First-principles data

formula & symmetry & case & method & a [Å] & c lattice constant [Å] & density ρ [g/cm3] & mean nearest-neighbour (NN) spacing [Å] & shortest center-to-vertex distance in the Te coordination polyhedron [Å] & distance from Te to its farthest first-shell neighbor [Å] & experiment \\
\hline
ScTe (scandium monotelluride) & P6$_3$/mmc & under biaxial strain of -0.8% in the (0001) plane & r²SCAN & 4.098 & 13.87 & 5.683 & 2.913 & 2.893 & 2.974 & unstrained ScTe (P63/mmc): a = 4.097, c = 13.602 Å (293 K, diffraction); unstrained ScTe (hexagonal, P63/mmc): density = 5.65 g/cm³ (298 K) \\